DFT results

Formula & Space group & Method & Remark & E$_{form}$ [eV per atom] & expt. \\
\hline
TiWRuC & P6$_3$mc, No. 186 & PW91 & - & -0.38 & - \\
CsPt$_2$Ag$_3$ & P6/mmm, No. 191 & PBE & - & 0.14 & - \\
NiSc$_6$Cl$_{10}$ & P-1, No. 2 & r2SCAN+rVV10 & - & -2.12 & - \\
UNi2As2 & P4/nmm & r²SCAN & - & -0.68 & - \\
ThUPdPt$_5$ & P4/mmm, No. 123 & r2SCAN+rVV10 & - & -0.95 & - \\
WRu$_3$Ga$_2$ & P-3m1, No. 164 & r²SCAN & - & -0.31 & - \\
Ca$_4$SO$_3$ & Pm-3m, No. 221 & PBEsol & - & -2.61 & - \\
Hf2Si & I4/mcm & r²SCAN & - & -0.79 & formation enthalpy -0.6505 eV/atom \\
ZnWTeO$_6$ & I222, No. 23 & r²SCAN & - & -1.71 & - \\
MnBr$_3$ (manganese tribromide) & Fddd, No. 70 & r2SCAN+rVV10 & - & -0.94 & - \\
Ca$_2$CrVO$_6$ & P2$_1$/c, No. 14 & PBE & - & -2.60 & - \\
HfTiO4 & C2/c & r²SCAN & - & -3.56 & HfTiO4 (orthorhombic alpha-PbO2 type, disordered, Pbcn): formation enthalpy -2034 kJ/mol (powder, 298 K, oxide-melt solution calorimetry with tabulated oxide enthalpies) \\
Mo$_2$C (dimolybdenum carbide) & Pbcn, No. 60 & r²SCAN & - & -0.13 & formation enthalpy -52.3 kJ/mol, or -0.181 eV/atom (orthorhombic, 298 K) \\
TiMoC & R3m, No. 160 & RPBE & - & -0.44 & - \\
HfNi$_2$Si$_2$ & I4/mmm, No. 139 & r²SCAN & doubtful: it includes the strain energy of another functional's geometry & -0.78 & - \\
ScTiN$_2$ & R-3m, No. 166 & PBE & - & -1.82 & - \\
ScCr$_2$Ga & Fm-3m, No. 225 & r2SCAN+rVV10 & - & -0.28 & - \\
Ba$_3$Ca$_2$Au$_2$Te$_2$ & R-3m, No. 166 & r2SCAN+rVV10 & - & -1.23 & - \\
HfFe$_2$Pd$_5$ & P4/mmm, No. 123 & r²SCAN & - & -0.47 & - \\
VOF (vanadium(III) oxyfluoride) & Cmmm, No. 65 & r2SCAN+rVV10 & - & -2.92 & - \\
ZnAlSbTe & Pmn2$_1$, No. 31 & r2SCAN+rVV10 & - & -0.38 & - \\
HfTi$_2$Al & Cmcm, No. 63 & r²SCAN & - & -0.27 & - \\
Ca$_2$La$_2$Sb$_3$ & I2$_1$3, No. 199 & r²SCAN & - & -1.29 & - \\
KTl$_3$O$_2$F$_4$ & Pmc2$_1$, No. 26 & PBE & - & -1.58 & - \\
RuOF3 & P42/mnm & r2SCAN+rVV10 & - & -1.68 & - \\
zinc-blende strontium oxide & - & PBE & - & -2.58 & SrO (rock salt, Fm-3m): formation enthalpy -141 kcal/mol, or -3.06 eV/atom \\
RuIrPtCu & P3m1, No. 156 & PET-MAD-S 1.6 (machine-learned potential) & - & 0.04 & - \\
Ir$_4$Sn$_7$Sb$_6$ & R-3, No. 148 & PBE & - & -0.16 & - \\
Cs$_4$(N$_3$)$_3$Br & P4/mbm, No. 127 & r²SCAN & - & -0.46 & - \\
ScRh$_3$V$_4$O$_{16}$ & C2/m, No. 12 & r²SCAN & - & -2.17 & - \\
Ca$_3$Zn$_6$Ga$_5$ & Imm2, No. 44 & r²SCAN & - & -0.37 & - \\
Rb2KP & P63/mmc & LAK & - & -0.32 & - \\